Calculated properties

Measurements on FeC2N2S2 (C2/m) find an ordered moment of 4.95 μB (for Fe, 10 K, neutron powder diffraction).
Q: What does r2SCAN+rVV10 give for triclinic FeC2N2S2 [P-1, No. 2] (remark: doubtful)?
A: The hole mass (harmonic mean over directions) is 7.254 m_e, the shear modulus (Hill average) is 13.25 GPa, the Young's modulus (Hill average) is 34.06 GPa, the highest zone-centre vibration of the computed cell is 2154 cm⁻¹, the largest spin moment on one atom is 3.351 μB and the Poisson's ratio (Hill average) is 0.285.

Task: estimate the r2SCAN+rVV10 result for triclinic C12H16FeN2O8 [P-1, No. 2].
Answer: site moments (Fe) 3.59 μB

Task: estimate the HSE06 with spin–orbit coupling result for the interface of Si1−xGex (x = 0.71875) with Si1−xGex (x = 0.5625), (001) orientation, at the in-plane lattice constant of Si0.875Sn0.125.
Answer: electron barrier from the first layer into the second -0.146 eV, hole barrier from the first layer into the second 0.142 eV, calculated first layer's gap 0.930 eV and calculated second layer's gap 0.926 eV

Task: estimate the r2SCAN+rVV10 result for FrAmTe2 [R-3m].
Answer: mean Bader basin volume (Fr) 45.5 Å³, mean Bader basin volume (Am) 23.6 Å³ and mean Bader basin volume (Te) 49.1 Å³

Q: What does r2SCAN+rVV10 give for orthorhombic LiSc2Te3 [Immm, No. 71]?
A: The calculated band gap is 0.0 eV.

Task: estimate the r²SCAN result for tetragonal BaScPd [P4/nmm, No. 129].
Answer: colour CIELAB (L*) 79, colour CIELAB (a*) 1, colour CIELAB (b*) 24 and colour CIELAB (C*) 24

Task: estimate the r2SCAN with HSE06 band edges result for a H interstitial (H_i) in stannite-type Cu2ZnGeS4 (growth conditions giving the lowest defect formation energy).
Answer: formation energy with Fermi level at valence band top (charge +1) 1.03 eV, formation energy with Fermi level at valence band top (charge 0) 2.56 eV and formation energy with Fermi level at valence band top (charge -1) 3.18 eV

Task: estimate the r²SCAN result for YMgAuO3 [P21/c].
Answer: density 6.87 g/cm³ and cohesive energy 5.51 eV/atom

Task: estimate the r²SCAN result for orthorhombic Ti3NiO [Cmcm, No. 63].
Answer: states at the Fermi level 0.72 per eV per atom

Q: What does r²SCAN give for CaMg2Rh [Pnma]?
A: The resistivity at 300 K (a) is 23 μΩ cm, the resistivity at 300 K (b) is 15 μΩ cm and the resistivity at 300 K (c) is 23 μΩ cm.

Q: What does HSE06 give for a (100)-oriented orthorhombic YNiAl2 surface [Cmmm, No. 65] (6.2 Å thick film)?
A: The density of states within about 0.2 eV of the Fermi level is 0.568 states/eV per atom.

Q: What does r2SCAN+rVV10 give for cubic K6EuI8 [Fm-3m, No. 225]?
A: The site moments (Eu) is 6.94 μB.

Task: estimate the r²SCAN result for monoclinic Sm2Te4O11 [C2/c, No. 15].
Answer: mean Bader basin volume (Sm) 14.7 Å³, mean Bader basin volume (Te) 17.9 Å³ and mean Bader basin volume (O) 14.2 Å³

Task: estimate the r²SCAN result for monoclinic Ba2Pd2Al3 [C2/m, No. 12].
Answer: reflectance (450 nm) 44 %, reflectance (550 nm) 49 %, reflectance (633 nm) 53 % and reflectance (650 nm) 54 %

Task: estimate the r²SCAN result for orthorhombic La5Rh2Pd2 [Cmce, No. 64].
Answer: absorption of a small sphere in water (400 to 700 nm) 16 μm²/μm³ and absorption of a small sphere in water (700 to 1350 nm) 4.8 μm²/μm³

Q: What does r2SCAN with HSE06 band edges give for Al incorporated on the Ge sublattice (Al_Ge) in β-NaFeO2-type ZnGeN2 (remark: further charges may be stable)?
A: The transition level above valence band (0/-1) is 0.28 eV and the transition level below conduction band (0/-1) is 2.97 eV.